Calculated properties

r²SCAN gives monoclinic Rb2Cu2ScS4 in C2/m a mean Bader charge (Rb) of 0.80 e, a mean Bader charge (Cu) of 0.54 e, a mean Bader charge (Sc) of 1.87 e and a mean Bader charge (S) of -1.14 e.

HSE gives monoclinic RbTiSnCl6 in C2 a sizes of the largest moments within atomic spheres (Ti) of 0.82 μB.

r²SCAN predicts that NaRhGeO4 in Imma has a bulk over shear modulus of 2.43, a longitudinal sound speed of 6.61 km/s, a transverse sound speed of 3.41 km/s, a mean sound speed of 3.81 km/s, a Debye temperature of 507 K and a minimum lattice thermal conductivity of 1.5 W/(m K).

HSE06+SOC predicts that electrons in Mg4HgS5 in R3m has a highest power factor over relaxation time (300 K) of 2.3 ×10¹⁰ W/(m K² s), a highest power factor over relaxation time (600 K) of 5.7 ×10¹⁰ W/(m K² s) and a highest power factor over relaxation time (900 K) of 8.6 ×10¹⁰ W/(m K² s).

GGA-PBEsol predicts that a neutral Sn vacancy (next to 12 Cu and 4 Sn) in ScCu8Sn3 in P3m1 (36-atom cell) has a density of states within about 0.4 eV of the Fermi level of 0.361 states/eV per atom.

r²SCAN gives Mn as a dilute alloying solute in orthorhombic Zr3AlC in Cmcm a heat of solution of Mn of 0.19 eV, a heat of solution of Mn at saturation of 0.43 eV and a change of volume by one atom of Mn of -1.4 Å³.

r2SCAN+rVV10 and r2SCAN predicts that Hg3Se2Cl2 in I213 (remark: signs depend on the cell's orientation) has a piezoelectric stress coefficient (e14) of -0.22 C/m².

r2SCAN+SOC predicts that trigonal Rb2BaO2 in P-3m1 has a valence spin splitting of 0.00 meV, a valence spin splitting coefficient α of 0.00 eV Å, a conduction spin splitting of 0.00 meV and a conduction spin splitting coefficient α of 0.00 eV Å.

r2SCAN with HSE06 band edges gives the point defect Zn_Cu in orthorhombic Cu2MgSiSe2S2 in Fmm2 (remark: further charges may be stable) a transition level above valence band (+1/-1) of 2.20 eV and a transition level below conduction band (+1/-1) of 0.21 eV.

r²SCAN predicts that tetragonal La2Pd2Ag in P4/mbm has a quadrupole coupling size (Pd) of 142 MHz, a highest NQR line (Pd) of 40.8 MHz, a field gradient Vzz (Ag) of 7.07 ×10²¹ V/m² and a field gradient's asymmetry (Ag) of 0.00.

GGA-PBEsol gives RbKZn2Sb2 in P-3m1 a calculated band gap of 0.58 eV.

r2SCAN+rVV10 gives triclinic C9H11AlO2S in P-1 a bulk modulus of 10 GPa.

r2SCAN with HSE06 band edges predicts that Mn on Si's site in BaSi6ON8 in Imm2 (site 8e at 0.2 0.34 0.97) has a zero phonon line (hole capture at charge -2) of 3.13 eV, a relaxation energy (hole capture at charge -2) of 0.99 eV, a mean phonon energy (hole capture at charge -2) of 72 meV, a lower bound on the Huang Rhys factor (hole capture at charge -2) of 13.8, a classical barrier to nonradiative capture (hole capture at charge -2) of 1.14 eV and an emission peak if radiative (hole capture at charge -2) of 2.13 eV.

r2SCAN+rVV10 predicts that monoclinic LiInTeS in Cc has a mean Bader charge (Li) of 0.88 e, a mean Bader charge (In) of 1.09 e, a mean Bader charge (Te) of -0.83 e and a mean Bader charge (S) of -1.15 e.

r²SCAN gives CaPt4In in F-43m a unscreened plasma energy of free electrons of 3.93 eV, a sunlight absorbed by an opaque piece of 40 %, a daylight through a 10 nm film of 17 % and a mean interband ε2 from 800 to 2500 nm of 46.

r²SCAN gives tetragonal Ba2SrCaPt in P4/mmm a width of hyperbolic range of 0.00 eV and a mean interband ε2 from 800 to 2500 nm of 23.

r2SCAN+rVV10 shifted to the HSE06 gap predicts that rhombohedral Na3Tl3SnCl8 in R-3m has a refractive index at long wavelengths of 1.91, an electronic permittivity of 3.63, a refractive index at 589 nm of 1.97, a birefringence at long wavelengths of 0.035, a birefringence at 589 nm of 0.039 and a Abbe number of 21.

HSE gives RbNa5P2 in P3m1 a formation energy of -0.32 eV/atom.

r²SCAN gives TaNbW in Cmcm a mean Bader basin volume (Ta) of 16.7 Å³, a mean Bader basin volume (Nb) of 15.4 Å³ and a mean Bader basin volume (W) of 19.5 Å³.

r²SCAN gives monoclinic Zr2Rh3Zn2 in C2/m an electrons per atom (filled shells, Zr 4d) of 3.0, a band centre from the Fermi level (filled shells, Zr 4d) of -2.84 eV, an electrons per atom (filled shells, Rh 4d) of 8.4, a band centre from the Fermi level (filled shells, Rh 4d) of -2.82 eV, an electrons per atom (filled shells, Zn 3d) of 10 and a band centre from the Fermi level (filled shells, Zn 3d) of -7.34 eV.

r²SCAN gives orthorhombic LuNiSn4 (130) in Cmmm (terminated by half a layer of Sn over Sn and Sn) a surface energy of 0.68 J/m2.

Experiment gives SnS (Pnma) a volume of 24.31 Å³/atom (diffraction). r²SCAN gives alpha-SnS in Pnma a volume of 25.5 Å³/atom.

r²SCAN predicts that rhombohedral Mg3MoO6 in R3 has a rms displacement along one axis at 0 K (Mg) of 0.051 Å, a rms displacement along one axis at 0 K (Mo) of 0.031 Å and a rms displacement along one axis at 0 K (O) of 0.054 Å.

rev-vdW-DF2 predicts that trigonal SiP2O6F2 in P-3 (+1.5% biaxial strain in the (0001) plane, other dimensions held) has an electron effective mass of 0.56 m_e.